Simulation summary

fluorite-type CoSi2 (space group Fm-3m, cubic), under biaxial strain of -2.25% in the (110) plane, other dimensions fixed / vdW-DF2 / N(E) within ~0.2 eV of E_F: 0.364 states/eV per atom / avg. Fermi velocity v_F: 7.098 10⁵ m/s / strain-induced change in total energy: 15.03 meV/atom / direction-averaged in-plane stress σ_ip (positive for tension): -8.273 GPa
CrTe2 (space group Pa-3, cubic) / r²SCAN / mass density: 6.78 g/cm^3 / signed distance to the hull of all other phases (positive above): 78 meV/atom / energy of cohesion: 2.98 eV per atom / DOS at the Fermi level: 0.28 per eV per atom
rutile RuO2, under biaxial strain of -1.5% in the (001) plane / GGA-PBEsol / cell volume per atom: 10.1 Å^3/atom [measured: unstrained RuO2 (P42/mnm): volume = 10.45 Å³/atom (diffraction)]
Zn2As2O7 (space group C2/m, monoclinic) / r²SCAN / formation enthalpy: -1.47 eV per atom
KOCN (space group Ima2, orthorhombic) / r2SCAN, of the electrons alone, at long wavelengths / linear birefringence: 0.128 / refr. index: 1.528
Cu3Te2 (space group P4mm, tetragonal) / r2SCAN+rVV10 / formation enthalpy: -0.04 eV per atom
K2PbBi3 (space group P63/mmc, hexagonal) / r²SCAN / mass density: 7.00 g/cm^3 / signed distance to the hull of all other phases (positive above): 17 meV/atom / energy of cohesion: 2.25 eV per atom / DOS at the Fermi level: 0.47 per eV per atom
ScSiS (space group P4/nmm, tetragonal) / GGA-PBEsol / mass density: 3.48 g/cm^3 / DOS at the Fermi level: 0.35 per eV per atom
Ba2CrCd2Sb2O2 (space group I4/mmm, tetragonal) / r²SCAN / mass density: 6.65 g/cm^3 / energy of cohesion: 3.68 eV per atom
LaMnPN (space group P4/nmm, tetragonal) / r²SCAN / magnetization M: 0.47 μB per atom
insizwaite (PtBi2) / GGA-PBEsol / Allen–Dynes logarithmic average frequency: 8.4 meV / λ⟨ω²⟩: 27 meV²
Cs3(NO3)I2 (space group P21/m) / r2SCAN+rVV10 / formation enthalpy: -1.40 eV per atom
Li5Hg3 (space group P63/mcm) / r2SCAN, for the best-conducting or the mean polarisation / lowest plasmon energy (best-conducting or mean polarization): 7.02 eV
NaCl-type LaSe / PET-OMAD-S (machine-learned potential) / G_H: 18.89 GPa / E_Hill: 52.79 GPa / elastic tensor component C11: 181.2 GPa / elastic tensor component C12: 37.68 GPa / elastic tensor component C44: 4.12 GPa / Poisson's ratio ν_H in the Hill approximation: 0.397
HgZnSSe (space group R3m), +1% biaxial strain in the (0001) plane / GGA-PBEsol / strain-induced change in total energy: 1.286 meV/atom / direction-averaged in-plane stress σ_ip (positive for tension): 0.914 GPa
CuTe2Cl (space group P21) / r2SCAN+rVV10 / cell volume per atom: 28.1 Å^3/atom [measured: CuTe2Cl (P21/c): volume = 27.39 Å³/atom (diffraction)]
KBi3O4I2 (space group Cm, monoclinic) / a fit to the RPA's screening (on r2SCAN's bands) / inverse screening length: 1.23 Å⁻¹
Ba4Ti3O10 (space group Cmce, orthorhombic), uniaxial strain ∥ [010]: -2.25%, transverse dimensions constant / rigid-ion Morse (force field) (remark: doubtful) / strain-induced change in total energy: 5.975 meV/atom / uniaxial stress (tension positive): -6.349 GPa
ordered HgSe0.5Te0.5 (space group R3m, rhombohedral) / Stillinger-Weber (force field) / cell volume per atom: 30.8 Å^3/atom
Tl3SbO3 (space group R3m, rhombohedral) / GGA-PBEsol / direction-averaged hole mass m_h (harmonic mean): 0.838 mₑ / elastic tensor component C11: 27.55 GPa / elastic tensor component C12: 24.09 GPa / elastic tensor component C13: 13.53 GPa / elastic tensor component C33: 50.56 GPa
Ni3Au3Sn2 (space group Pm, monoclinic), under biaxial strain of +1% in the (001) plane / GGA-PBEsol / strain-induced change in total energy: 0.636 meV/atom / direction-averaged in-plane stress σ_ip (positive for tension): 0.751 GPa
MgFe2As (space group Cmcm, orthorhombic) / r²SCAN / cell volume per atom: 15.6 Å^3/atom
Ac3Hf2N6 (space group I4/mmm, tetragonal) / r²SCAN / mass density: 9.91 g/cm^3 / energy of cohesion: 6.29 eV per atom / DOS at the Fermi level: 0.265 per eV per atom
BiSb (space group R3m) / r2SCAN+D4 / mass density: 8.21 g/cm^3 / signed distance to the hull of all other phases (positive above): -9 meV/atom / DOS at the Fermi level: 0.02 per eV per atom [measured: BiSb (R-3m): density = 8.392 g/cm³ (284.15 K, specific gravity of Bi-Sb alloy)]
TaNbMoP3 (space group P-6, hexagonal) / GGA-PBEsol / lowest optical phonon frequency at Γ (imaginary shown as negative): 169.7 1/cm / phonon-limited basal-plane resistivity at 300 K: 19.65 μΩ·cm / phonon contribution to the c-axis resistivity at 300 K: 14.58 μΩ·cm / electron MFP at 300 K: 9.146 nm
Ac2MnPtO6 (space group P21/c, monoclinic) / r2SCAN+U / formation enthalpy: -2.63 eV per atom
AgGaGeSe4 (space group I-4, tetragonal) / r²SCAN / magnetization M: 0.00 μB per atom
TlGeF3 (space group P21/m, monoclinic), ultrathin sheet, 2L / rev-vdW-DF2 / energy of cleavage: 0.25 J/m^2
ZrSe3, ultrathin sheet / GGA-PBE / formation enthalpy: -1.09 eV per atom
LaRu3Ge2 (space group P6/mmm, hexagonal) / r²SCAN / mass density: 9.27 g/cm^3 / signed distance to the hull of all other phases (positive above): 154 meV/atom / energy of cohesion: 5.56 eV per atom / DOS at the Fermi level: 0.62 per eV per atom
Mg2OsH4 (space group Cmcm, orthorhombic) / r2SCANh / computed band gap E_g: 2.34 eV
Li3Hg (space group I4132, cubic) / r²SCAN / mass density: 4.89 g/cm^3 / signed distance to the hull of all other phases (positive above): 75 meV/atom / energy of cohesion: 1.51 eV per atom / DOS at the Fermi level: 0.31 per eV per atom